- dicalcium nitride (Ca2N) (R-3m): RPBE bulk modulus 32 GPa [experimental value: bulk modulus = 48.9 GPa (powder, synchrotron XRD in a diamond anvil cell without pressure medium)]
- Fe2Te3V (P21/m): r²SCAN+rVV10 formation enthalpy -0.28 eV/atom
- Cr7Ru (I4/mmm): MACE-MPA-0 (machine-learned potential) (remark: without LO-TO splitting) highest optical phonon frequency at Γ 287 cm^-1
- La2Ir3PtSb4 (P-4m2): r2SCAN nearest-neighbour Ir–Sb distance 2.59 Å, nearest-neighbour Pt–Sb distance 2.68 Å, nearest-neighbour La–Ir distance 3.44 Å
- F6MgPbRb2 (Fm-3m): r2SCAN theoretical lowest direct bandgap 5.89 eV, theoretical SOC-corrected band gap 4.95 eV
- MnCoSb (P4/nmm): r²SCAN + SOC orbital moment μL of Co for spins parallel to the c axis 0.047 μB, orbital moment μL of Sb for spins parallel to the c axis 0.001 μB, orbital moment μL of Co for spins parallel to the a axis 0.037 μB
- Au4Pt5 (I4/mmm), neutral antisite Pt on the Au sublattice (Pt_Au), supercell size: 27 atoms: HSE06 (remark: doubtful) electronic density of states near the Fermi level (within about 0.4 eV) 0.664 states/eV per atom
- Bi2CmO4At (P4/mmm): r2SCAN E(VB) − E(VB−1) in the spin channel of the valence-band maximum 0.00 eV
- Ga4Ni3RhY2 (P-4m2), (112) face, terminated by NiGa over Y2NiRhGa2: r2SCAN E_surf 1.41 J m-2
- In5AgCu (I4mm): HISS theoretical band gap 0.00 eV
- C14 Laves phase Ni2U, (21-30) face: r2SCAN electron work function 3.50 eV
- tetragonal double perovskite strontium zinc tungstate: PBEsol electron effective mass 1.80 m0
- Li4S8Tm3Y (R-3m): r2SCAN E_above_hull 1 meV/atom, density 4.60 g/cm3
- COTi2 (P4/mmm): LDA (remark: doubtful: it includes the strain energy of another functional's geometry) formation enthalpy -1.96 eV/atom
- F10SbTa (P-1): r²SCAN and r²SCAN+rVV10 largest ωLO among the polar modes 773 cm^-1
- KBi4F13 (I-4), S on F's site, site 8g at 0.12 0.77 0.28: r²SCAN with HSE06 band edges (remark: further charges may be stable) emission FWHM at room temperature for electron capture in charge state 0 0.66 eV
- Zn2Sn2AsP3 (C2), Nd on Zn's site, in the growth that favours it most: r²SCAN with HSE06 band edges formation energy E_f of the defect with charge +1 for a Fermi level at the top of the valence band 1.66 eV, formation energy E_f of the defect with charge 0 for a Fermi level at the top of the valence band 3.04 eV, formation energy E_f of the defect with charge -1 for a Fermi level at the top of the valence band 4.74 eV
- CoPt (Cmcm): r2SCAN (remark: metallic, and in good metals electrons carry most of the heat) ratio of bulk to shear moduli (K/G) 2.76, longitudinal wave velocity 4.68 km/s, S-wave velocity VS 2.31 km/s, average sound velocity 2.59 km/s, Debye temp. 326 K, κph,min 0.92 W m⁻¹ K⁻¹
- O12Te3Tl2U (R-3m): r2SCAN formation enthalpy -1.50 eV/atom
- iron(II) niobate (FeNb2O6) (P42/mnm): r²SCAN+U shifted to the HSE06 gap static refractive index n(0) 2.43, electronic part of the relative permittivity (εel) 5.92, optical constant n at 589 nm 2.64, static electronic birefringence 0.090, 589 nm birefringence 0.186, lowest photon energy with direct absorption coefficient α_dir ≥ 1 μm⁻¹ 2.31 eV
- Mn7O24P6 (P-1): r²SCAN+U 45 component of the elastic stiffness tensor in Voigt notation -3.0 GPa, 46 component of the elastic stiffness tensor in Voigt notation 10.7 GPa, 56 component of the elastic stiffness tensor in Voigt notation -2.3 GPa
- Mn9O32P8 (P-1): r²SCAN+U effective DOS Nv (T = 300 K) 6.8e+20 per cm³, E(VB) − E(VB−1) in the spin channel of the valence-band maximum 1.07 eV, absolute VBM↑–VBM↓ separation 0.50 eV
- Ba8Hf3O24Sb4 (Pm-3m): r2SCAN density 7.35 g/cm3, energy relative to competing phases 6 meV/atom, cohesion energy 5.78 eV/atom
- Cu3Pd4Sn (P4/mmm): r2SCAN interband contribution to ε2 at 3 eV 8.8, interband contribution to ε2 at 5 eV 5.6